Calculations on GaHgSbTe in R3m with MACE-MPA-0 (machine-learned potential) yield an average volume per atom of 33 Å^3/atom.
Calculations on MoRhCu4 in F-43m with PET-OMAD-S (machine-learned potential) yield a bulk modulus K of 210 GPa.
Calculations on Na3Co(NO2)6 in R-3 with r2SCAN+U yield a mean vibrational wavenumber of the Na sublattice of 174 1/cm, a mean vibrational wavenumber of the Co sublattice of 313 1/cm, a mean vibrational wavenumber of the N sublattice of 828 1/cm and a mean vibrational wavenumber of the O sublattice of 464 1/cm.
Calculations on BaILaO2 in P21/m with r2SCAN+rVV10 yield an EFG V_zz (Ba) of 8.18 ×10²¹ V/m², a quadrupole asymmetry parameter for barium of 0.41, an abs(C_Q) for Ba of 46.7 MHz, a highest Ba NQR frequency of 24.0 MHz, an EFG V_zz (La) of 15.3 ×10²¹ V/m² and a quadrupole asymmetry parameter for lanthanum of 0.12.
With r2SCAN+U, we obtain for Ca5MnO6 in C2/m an elastic constant C44 of 79.1 GPa, an elastic constant C55 of 78.4 GPa, an elastic constant C66 of 71.3 GPa, an elastic constant C15 of 0.0 GPa, an elastic constant C25 of 2.1 GPa and an elastic constant C35 of -2.2 GPa.
With r2SCAN+rVV10, we obtain for the Pnnm Pd2B(010)/I4mm BaSrTi2O6(100) [perovskite (110)] interface (remark: this method failed a lab check: work of separation) an ideal work of separation of 1.10 J/m^2.
Calculations on Ag5MgSr6 in Immm with DFT (r2SCAN) yield an Ag 4d PDOS per atom integrated over occupied states of 9.9 and an E_F-referenced center of mass of the occupied Ag 4d partial DOS of -4.84 eV.
Calculations on AlCuLi in P-3m1 with DFT (r2SCAN) yield an average volume per atom of 13 Å^3/atom.
With DFT (r2SCAN), we obtain for Sc3NiPt2In3 in P-62m a ħω_ph at 50% of cumulative ρ(77 K) of 9.4 meV.
With r2SCAN+rVV10 with HSE06 band edges, we obtain for P63/mmc InSe(0001) on top of P42/nmc ZrO2(101) a VBM of the film relative to the substrate of 2.52 eV and a CBM of the film relative to the substrate of -2.05 eV.
With r2SCAN+U, we obtain for Fe4Hf3O12 in R3m a formation enthalpy of -2.6 eV atom⁻¹.
Calculations on Ca3FeRhO6 in R-3c with r2SCAN+U yield a θ_CW of -6.7 K. As measured, it has a Curie-Weiss temperature of -20 K (for Fe, by magnetic susceptibility, on a polycrystal).
Calculations on BiCSc3 in Cmcm with DFT (r2SCAN) yield a calculated band gap in the presence of spin-orbit coupling of 0.00 eV.
Calculations on the (001) face of GdNaO2 in I41/amd (O-terminated, with NaGd beneath, from the bulk band edges) with hybrid DFT (HSE06) yield a surface ionization potential of 5.3 eV.
Calculations on CuCr2O4 in I41/amd (transition: Curie) with r2SCAN+U fit to orders yield a Curie–Weiss temperature Θ_CW from exchange parameters fitted to magnetic orderings of -353 K. When CuCr2O4 (spinel) is measured, the Curie-Weiss temperature is -600 K.
Calculations on Zn2Ge2As3P in C2 (at 300 K) with DFT (r2SCAN) yield a 50% quantile of the κ_L-weighted phonon frequency distribution of 48 1/cm and a 90% quantile of the κ_L-weighted phonon frequency distribution of 104 1/cm.
Calculations on CoCrO4 in Cmcm with r2SCAN+U yield an energy above the convex hull of 0.0 meV per atom and a ρ_calc of 4.07 g/cm³. As measured, CoCrO4 (phase not stated) has a density of 4 g/cm³ (298 K).
Calculations on the Zn0.25Cd0.75Se/Hg0.1875Cd0.125Mg0.6875Se interface grown on InP(001) with HSE06+SOC yield a CBM of the second layer relative to the first layer of 0.339 eV, a VBM of the first layer relative to the second layer of 0.381 eV, a calculated band gap of the first layer of 1.51 eV and a calculated band gap of the second layer of 2.23 eV.
Calculations on neutral hafnium on the germanium site (Hf_Ge) in Ge2HfO8Si in C2/m (24-atom simulation cell) with DD-RSH-CAM yield a calculated max. energy gap near E_F of 6.821 eV and a calculated electronic gap between occupied and empty levels of 6.821 eV.
With hybrid DFT (HSE06), we obtain for the (041) face of Fe2S2Tl in Cmcm (Tl-terminated, with S beneath, from the bulk band edges) a surface electron affinity (EA) of 3.0 eV.
Calculations on electrons in RbGaH2AsO4F3 in C2/c with r2SCAN+SOC yield a maximum power factor divided by relaxation time at 300 K of 3.1 ×10¹⁰ W/(m K² s), a maximum power factor divided by relaxation time at 600 K of 8.4 ×10¹⁰ W/(m K² s) and a maximum power factor divided by relaxation time at 900 K of 15 ×10¹⁰ W/(m K² s).
With DFT (r2SCAN), we obtain for Pt4Ti3 in R-3 an interband part of Im ε(ω) at a photon energy of 3 eV of 18 and an interband part of Im ε(ω) at a photon energy of 5 eV of 11.
With DFT (r2SCAN), we obtain for CuSc3Si3 in C2/m a D(E_F) of 0.45 per eV per atom.
With r2SCAN+rVV10, we obtain for C7NClF4 in Pca21 a calculated band gap E_g of 3.6 eV.